Simulation summary

compound  space group  system  functional  remark  result  experimental value
AuGe2S2  C2/m  -  r²SCAN with spin–orbit coupling  The undoped crystal's own electrons and holes change the coefficient by 10 μV/K or more up to 10²¹ per cm³ at 300 K, up to 10²¹ at 600 K and up to 10²¹ at 900 K, and the second set's often at heavier doping and lower temperature too. Those values hang on the overlap, and on giving electrons and holes the same relaxation time. r2SCAN can close a real gap. HSE06 gives these bands no gap  Seebeck coefficient S of the undoped material at 300 K 20 μV K⁻¹; Seebeck coefficient S of the undoped material at 600 K 26 μV K⁻¹; Seebeck coefficient S of the undoped material at 900 K 26 μV K⁻¹  -
alpha-YSF  No. 129  zirconium on the yttrium site  r²SCAN with HSE06 band edges  further charges may be stable  donor level (+1/0) above Ev 2.17 eV; donor level (+1/0) below Ec 0.11 eV  -
Zr2PN  No. 194  -  DFT (r2SCAN)  -  Fermi-level density of states 0.14 per eV per atom  -
RbMgPO4·6H2O  Pmn21  -  r²SCAN+rVV10  -  electron effective mass m* (in-plane) 0.50 m_e; density-of-states mass of conduction electrons 0.50 m_e; effective density of states for electrons at T = 300 K 8.8e+18 per cm³; energy separation to the next conduction band 1.13 eV; hole mass 20 m_e; hole mass mh along the layers 47 m_e  -
U3O6S2  Amm2  -  r²SCAN+U  -  main component Vzz of the EFG tensor at S 3.73 ×10²¹ V/m²; (Vxx − Vyy)/Vzz at the S site 0.39; absolute value of eQV_zz/h at the sulfur nucleus 6.26 MHz; S NQR frequency ν_NQR (highest line) 3.21 MHz  -
LaPdGaSn intermetallic  No. 160  -  DFT (PBEsol)  -  calculated bandgap 0.00 eV  -
zinc scandium nitride ZnSc4N3  No. 194  -  DFT (r2SCAN)  -  total magnetic moment per atom 0.04 μB per atom  -
barium cerium aluminum oxide Ba3CeAl2O8  No. 164  -  r²SCAN with spin–orbit coupling  -  VB spin splitting 0.00 meV; valence-band spin-splitting constant 0.00 eV Å; spin splitting of the conduction band 0.00 meV; CB spin-splitting coefficient α 0.00 eV Å  -
MgZn4S4Te  P1  -  DFT (r2SCAN)  -  static dielectric constant κ 8.7  -
beryllium arsenide BeAs2  No. 15  at a temperature of 600 K  DFT (r2SCAN)  -  phonon frequency below which 50% of the heat is carried 59 1/cm; phonon frequency below which 90% of the heat is carried 143 1/cm  -
amorphous Ge22Sb22Te32Se24  -  -  r²SCAN+rVV10  a learned potential made the glass  specific heat capacity in the harmonic approximation at 100 K 0.190 J/g·K; specific heat capacity in the harmonic approximation at 150 K 0.215 J/g·K; specific heat capacity in the harmonic approximation at 200 K 0.226 J/g·K; specific heat capacity in the harmonic approximation at 250 K 0.232 J/g·K; specific heat capacity in the harmonic approximation at 300 K 0.235 J/g·K; specific heat capacity in the harmonic approximation at 400 K 0.239 J/g·K  -
Hf3In3Al2 intermetallic  No. 189  -  DFT (r2SCAN)  -  distance between the nearest hafnium and aluminum atoms 2.84 Å; distance between the nearest indium and aluminum atoms 2.97 Å  -
AsP3  No. 6  -  r²SCAN+rVV10  -  shear modulus G 39.6 GPa; Young modulus 93.2 GPa; Poisson ratio 0.18; D_calc 3.90 g cm⁻³; bulk modulus (K) 32.6 GPa; elastic anisotropy (universal index) 5.5  -
calcium scandium oxide Ca2ScO3  No. 71  (103) surface  DFT (r2SCAN)  -  workfunction 3.14 eV  -
MnW2Se2S4  No. 7  -  r²SCAN+rVV10  -  shear modulus G 33.3 GPa; Young modulus 82.0 GPa; Poisson ratio 0.23; D_calc 6.96 g cm⁻³; bulk modulus (K) 36.9 GPa; elastic anisotropy (universal index) 5.7  -
ordered InTe0.5Se0.5  No. 187  -  HSE06 with spin–orbit coupling  -  Seebeck coefficient Sa of the undoped material at 300 K -815 μV K⁻¹; Seebeck coefficient Sa of the undoped material at 600 K -432 μV K⁻¹; Seebeck coefficient Sa of the undoped material at 900 K -300 μV K⁻¹; undoped thermopower at 600 K with ∇T along c 25 μV K⁻¹  -
TlSbO3  P-31c  -  r²SCAN+rVV10 shifted to the HSE06 gap  -  direct absorption edge (α = 1 μm⁻¹) 3.51 eV; calculated absorption threshold measured from the band-gap energy 0.27 eV; direct absorption edge (α = 10 μm⁻¹) 3.78 eV; direct-transition absorption coefficient α(589 nm) 0.00 per μm; theoretical maximum power conversion efficiency of a 0.5 μm thick solar cell from direct absorption 1.1 %  -
K2MgZrSe2S2  No. 10  -  DFT (PBEsol)  doubtful  static dielectric constant κ 31.2  -
PtSi (011)/BaNiO3 (10-10)  -  -  r²SCAN+rVV10  this method failed a lab check: work of separation  interface separation energy 2.29 J/m2  -
1T-VSe2  -  -  AM05  it relaxed far from the starting structure; from a calculation that gave no moduli  c11 108 GPa; c12 17.2 GPa; c13 -0.2 GPa; c33 -0.6 GPa; c44 0.3 GPa; c66 45.5 GPa  -
AgAu intermetallic  No. 59  -  DFT (r2SCAN)  -  bare conduction-electron plasma energy Ep 8.47 eV; smallest eigenvalue of the unscreened plasma frequency tensor 7.78 eV; interband transition threshold 1.41 eV; plasmonic figure of merit −ε′/ε″ at 633 nm 3.7; solar absorptivity of the opaque material 18 %; light transmittance τv of a 10 nm layer 56 %  Au0.5Ag0.5 (alloy, Fm-3m): plasma energy = 9.02 eV (film, Drude term of a Drude plus two-critical-point model)
silver iron vanadium oxide Ag3FeV2O8  No. 15  (100) surface, outermost layer AgO (out of AgVO2), subsurface VO (out of AgVO2) and O  r²SCAN+U  -  surface energy σ 0.75 J/m2  -
AsSeS  No. 12  electron transport  HSE06 with spin–orbit coupling  -  highest power factor normalised by the relaxation time at 300 K 6.7 ×10¹⁰ W/(m K² s); highest power factor normalised by the relaxation time at 600 K 21 ×10¹⁰ W/(m K² s); highest power factor normalised by the relaxation time at 900 K 40 ×10¹⁰ W/(m K² s)  -
MgZnO2  I41/amd  (001) surface, 4.3 Å film  DFT (r2SCAN)  -  valence band maximum below the vacuum level 4.66 eV  -
hafnium tantalum carbide HfTaC2  No. 123  -  PET-OMAD-S (machine-learned potential)  -  G_Hill 168.0 GPa; Young's modulus (Voigt–Reuss–Hill average) 416.8 GPa; c11 476.5 GPa; c12 224.4 GPa; c13 95.38 GPa; c33 624.6 GPa  HfTaC2 (alloy, Fm-3m): Young's modulus = 549 GPa (95.7% dense)
Sr6YSc(BO3)6  No. 148  at a temperature of 300 K  DFT (r2SCAN)  -  phonon frequency below which 50% of the heat is carried 53 1/cm; phonon frequency below which 90% of the heat is carried 195 1/cm  -
hafnium tantalum germanide HfTaGe  No. 129  -  DFT (r2SCAN)  -  power reflection coefficient at 589 nm 51.45 %; refractive index at 589 nm 3.281; refractive index at 193 nm 2.211; optical constant k at λ = 193 nm 2.305  -
Ag5Se  Cmmm  -  DFT (r2SCAN)  -  second-order elastic constant C44 20.5 GPa; second-order elastic constant C55 35.1 GPa; second-order elastic constant C66 19.0 GPa  -
nickel silicide Ni2Si3  No. 194  -  DFT (r2SCAN)  -  mean atomic volume 12.8 Å³/atom  -
CaMo0.25Fe0.75O3  Pnma  random alloy  r²SCAN+U  -  mean abs. μ_spin in Fe spheres 3.65 Bohr magnetons; mean abs. μ_spin in O spheres 0.05 Bohr magnetons  -
Li6US6  R-3m  -  DFT (r2SCAN)  -  density-of-states mass of conduction electrons 31 m_e; effective density of states for electrons at T = 300 K 4.3e+21 per cm³; energy separation to the next conduction band 0.29 eV; hole mass 0.99 m_e; density of states effective mass of holes 0.98 m_e; effective valence band density of states (300 K) 2.4e+19 per cm³  -
rhombohedral BiI3  No. 148  geometry from r2SCAN plus rVV10 nonlocal correlation  an optimally tuned hybrid with spin-orbit coupling  -  calculated direct gap Eg^dir 2.34 eV  smallest direct gap = 1.96 eV (single crystal, spectroscopic ellipsometry)